Crystal	Symmetry	Case	Method	Result	lab value
ScPd2Sn	Fm-3m, cubic	using the YPd2Sn cell parameters	WC	density of states within about 0.2 eV of the Fermi level 0.523 states/eV per atom; mean Fermi velocity 4.910 10⁵ m/s	-
Rb2PtBr5	P4/mmm, tetragonal	-	r2SCAN+rVV10	density 4.63 g/cm³; energy above competing phases 42 meV/atom; cohesive energy 3.11 eV/atom; states at Fermi level 0.05 per eV per atom	-
Mn10Fe10B19	P1, triclinic	-	DFT (r2SCAN)	volume 8.4 Å³ per atom	-
Bi3AsSe6	Cm, monoclinic	nanosheet, 1L nanosheet	PBE+D3(BJ)	cleavage energy 0.39 J/m²	-
β-LiAl	Fd-3m	-1% biaxial strain in the (001) plane	PET-OMat-S (machine-learned potential)	energy relative to the unstrained cell 0.688 meV/atom; mean in-plane stress, positive in tension -0.663 GPa	-
NaCaAu2	Cmcm	-	DFT (PBE)	calculated band gap 0.00 eV	-
2H delafossite cuprous chromite	-	-	r2SCAN+U	largest atomic moment 2.44 μB; magnetisation 0.00 T; lead of parallel spins over the best other order -4 meV per magnetic atom	CuCrO2 (R-3m): ordered moment = 2.8 μB (for Cr, give or take 0.2, the largest moment of an elliptical helix, at 5 K, by neutron diffraction, on a single crystal)
CuI with Li impurities at 10^15.1 cm⁻³, grown at 280 °C under conditions corresponding to 0.86 on a scale from anion-poor (0) to anion-rich (1)	-	-	HSE (33% exact exchange) defect energies in mass action	log10 of the holes per cm³ 20.36; log10 of the compensating charge per cm³ 12.33; log10 of the solubility per cm³ 20.55; supersaturation -0.598 eV	-